r2SCAN run on PdIn2S4 (I4/m) finished: D_calc = 4.67 g/cm³, formation energy with respect to competing phases = 38 meV per atom, atomisation energy per atom = 3.60 eV per atom
HSE06 run on KAuSe (Pmma) finished: theoretical direct band gap = 2.54 eV
r2SCAN run on BeB2C2 (Pmmn) finished: D_calc = 2.33 g/cm³, atomisation energy per atom = 6.43 eV per atom
r²SCAN+rVV10 run on Tl2HgGeSe4 (I-42m) finished: D_calc = 7.66 g/cm³, formation energy with respect to competing phases = -15 meV per atom, atomisation energy per atom = 2.94 eV per atom; vs measured: density 7.716 g/cm³ (tetragonal, calculated from X-ray cell)
PBE run on rock-salt CaS (Fm-3m), -1.5% biaxial strain in the (001) plane (remark: doubtful) finished: effective mass of electrons = 0.41 m_0
PBEsol run on YScIn2N4 (Cm), +4.5% shear strain between [001] and [010] finished: effective mass of electrons = 0.16 m_0
vdW-DF-cx run on AgTi2S4 (P3m1) finished: magnetic moment per atom = 0.00 μB/atom
r2SCAN run on Fe7Co (Im-3m) finished: D_calc = 8.09 g/cm³, formation energy with respect to competing phases = 8 meV per atom, atomisation energy per atom = 4.73 eV per atom, density of states at the Fermi energy = 0.74 per eV per atom
LDA run on face-centered cubic Al finished: average volume per atom = 15.8 Å³ per atom; vs measured: volume 16.41 Å³/atom (diffraction)
the learned potential PET-OMATPES, at its own relaxed structure and not DFT's run on EuBe2Si2O7 (P1) finished: average atomic volume at the MLIP-relaxed geometry = 10.67 Å³ per atom, ΔEf (MLIP-only relaxation) = -2.975 eV per atom, energy above the hull after geometry optimization with a machine-learning force field alone = 114 meV per atom
PBEsol with the coupling to phonons run on ScGe2 (Cmcm) finished: linear specific heat coefficient = 3.77 mJ/(mol K²)
MACE-MPA-0 (machine-learned potential) run on Pb3HfZrO7 (I4mm) finished: lowest optical-branch frequency at the BZ center (negative for an imaginary mode) = -94.42 cm-1
PBEsol run on LiBSiO4 (I-4), +0.8% biaxial strain in the (001) plane finished: lattice strain perpendicular to the (001) planes = -0.690 %
r2SCAN run on NiZr2NbTe6 (P-1) finished: D_calc = 6.22 g/cm³, atomisation energy per atom = 4.40 eV per atom, density of states at the Fermi energy = 0.375 per eV per atom
PBEsol+U run on ZnSiN2 (P3m1), -1% biaxial strain in the (0001) plane finished: average volume per atom = 10.0 Å³ per atom
r2SCAN run on LiMgCdIn (I4/mmm) finished: integrated solar absorptance A_sol of an optically flat surface = 15 %, negative of the ratio of the real to the imaginary part of the permittivity at 250 nm = 2.53, power reflection coefficient at 250 nm = 75 %, T_vis (daylight, 10 nm thick film) = 26 %